DFT results

PET-OMAD predicts that epsilon-Hf3N2 has an isochore slope dP/dT at 300 K computed with a machine-learned force field of 3.91 MPa/K.
an independent-particle absorption spectrum (r2SCAN+rVV10, shifted to HSE06's gap) predicts that Cs2SiAs2 (Ibam) has a birefringence at 589 nm of 0.527, an index of refraction n for 589 nm light of 2.75 and a calculated blueshift of the optical absorption onset from the electronic band gap of 0.49 eV.
As measured, MnO (Fm-3m) has a volume of 10.96 Å³/atom (diffraction). r2SCANh gives MnO (manganese monoxide) (I-4m2) an atomic volume of 12.9 Å3/atom.
DFT (PBEsol) predicts that a (11-20) slab of Al4C2Si (approximately 7 Å thick, indexed in the unit cell of the ordered structure) has an electron affinity χ of 3.86 eV.